## KCuS (space group Pnma, #62), sulfur vacancy defect (Vac_S)
r²SCAN+rVV10 with HSE06 band edges results
remark: further charges may be stable
number of unpaired electrons (q = +1): 1
number of unpaired electrons (q = 0): 0.00

## Bi₄O₇(1 1̄ 0) slab (space group P1̄, #2)
DFT (r2SCAN) results
specific surface energy: 0.58 J/m^2

## La₄RuCu (space group C2/c, #15)
DFT (r2SCAN) results
reflectance at 450 nm: 56 %
reflectance at 550 nm: 57 %
reflectance at 633 nm: 59 %
reflectance at 650 nm: 60 %

## cotunnite-type SnCl2 (space group Pnma)
r²SCAN+rVV10 results
electric field gradient Vzz at Sn: -8.10 ×10²¹ V/m²
EFG asymmetry parameter η at the Sn site: 0.67

## WNi₂Pt₂ (space group C2/m, #12)
DFT (r2SCAN) results
DOS(EF) (with SOC): 0.65 per eV per atom
cohesive energy including spin-orbit coupling: 5.61 eV per atom

## SrRhSi₂ (space group Cmcm, #63)
DFT (r2SCAN) results
shortest Rh–Si bond length: 2.43 Å
shortest Sr–Rh bond length: 3.16 Å

## CsRbHfO₃ (space group Cmcm, #63)
DFT (r2SCAN) results
shortest Hf–O bond length: 1.92 Å
shortest Rb–O bond length: 2.76 Å
shortest Cs–O bond length: 3.04 Å

## V₄Co₅As₅ (space group I4̄, #82)
DFT (r2SCAN) results
CBM effective mass: 1.20 m_e

## MoSeBr3 (space group P2/c)
r²SCAN+U+rVV10 results
formation energy per atom: -0.56 eV per atom

## C₁₁H₁₀N₂O (space group Cc, #9)
r²SCAN+rVV10 results
⟨q_Bader⟩(C): 0.18 e
⟨q_Bader⟩(H): 0.07 e
⟨q_Bader⟩(O): -1.24 e
⟨q_Bader⟩(N): -0.71 e

## Y₆BiSb₃Se₂ (space group C2/m, #12)
r²SCAN+rVV10 results
imaginary dielectric function ε2 (interband only) at 0.5 eV: 4.2
imaginary dielectric function ε2 (interband only) at 0.75 eV: 1.6
imaginary dielectric function ε2 (interband only) at 1 eV: 2.2
imaginary dielectric function ε2 (interband only) at 1.25 eV: 3.9
imaginary dielectric function ε2 (interband only) at 1.5 eV: 5.1
imaginary dielectric function ε2 (interband only) at 2 eV: 6.8

## V5Fe6Zn (space group Immm)
DFT (r2SCAN) results
remark: metallic, and in good metals electrons carry most of the heat
bulk-to-shear modulus ratio: 1.57
vl: 5.73 km/s
transverse elastic wave velocity vt: 3.36 km/s
Debye-averaged speed of sound: 3.73 km/s
Debye temperature TD: 476 K
minimum lattice thermal conductivity: 1.3 W/(m·K)

## Zn2NiMn3O8 (space group C2/m)
r²SCAN+U results
energy above the hull (EAH): 15 meV atom⁻¹
theoretical density: 5.47 g/cm3

## TiTa₃V₈ (space group P3m1, #156)
DFT (r2SCAN) results
reflectance at 450 nm: 62 %
reflectance at 550 nm: 63 %
reflectance at 633 nm: 62 %
reflectance at 650 nm: 62 %

## zinc-blende CdS (space group F4̄3m, #216), temperature: 300
DFT (r2SCAN) results
κL along c at 300 K (r2SCAN-BTE): 15.16 W/(m·K)
expt.: CdS (wurtzite, P63mc): thermal conductivity = 0.2 W/(cm K) (along c)

## tetragonal SrTiO₃
DFT (r2SCAN) results
CBM effective mass: 0.71 m_e
expt.: electron mass = 1.5 m_e (single crystal, quantum oscillations)

## PrMgSn (space group Pnma, #62)
DFT (r2SCAN) results
per-atom electron population of the occupied Pr(5d) states: 2.4
normalized first moment of the occupied Pr 5d projected density of states about EF: -1.78 eV
per-atom electron population of the occupied Sn(5s) states: 1.5
normalized first moment of the occupied Sn 5s projected density of states about EF: -7.73 eV
per-atom electron population of the occupied Sn(5p) states: 3.6
normalized first moment of the occupied Sn 5p projected density of states about EF: -2.30 eV

## LaMnSiN (space group P4/nmm, #129), AFM, alternating (110) planes
HSE12 results
calculated bandgap: 0.00 eV

## C9H6O (space group P212121)
r²SCAN+rVV10 results
electric field gradient Vzz at O: -17.5 ×10²¹ V/m²
EFG asymmetry parameter η at the O site: 0.30
O NQCC (absolute value): 10.8 MHz
max. NQR freq. (O): 3.19 MHz

## Cu₂Bi₂O₇ (space group C2/m, #12)
DFT (r2SCAN) results
average nearest-neighbor distance at the 6-coordinate Cu site: 2.153 Å

## Sc₃RhIn₃Si₂ (space group P6̄2m, #189)
DFT (r2SCAN) results
imaginary dielectric function ε2 (interband only) at 0.5 eV: 13
imaginary dielectric function ε2 (interband only) at 0.75 eV: 9.8
imaginary dielectric function ε2 (interband only) at 1 eV: 23
imaginary dielectric function ε2 (interband only) at 1.25 eV: 20
imaginary dielectric function ε2 (interband only) at 1.5 eV: 22
imaginary dielectric function ε2 (interband only) at 2 eV: 19

## SrPdTe (space group I4₁md, #109)
r²SCAN+rVV10 results
energy above the hull (EAH): 104 meV atom⁻¹
cohesive energy per atom: 4.22 eV per atom
theoretical density: 6.65 g/cm3
spin-orbit-corrected formation energy per atom: -1.246 eV per atom

## MnRh₂In (space group P4/mmm, #123), (001)-plane biaxial strain: +2%, cell clamped out of plane
DFT (r2SCAN) results
frequency of the lowest Γ-point optical mode (negative values denote imaginary frequencies): 128.0 1/cm

## RbPbCrF₆ (space group P3, #143)
r²SCAN+U results
Cr atomic magnetic moment μ(Cr): 2.38 μB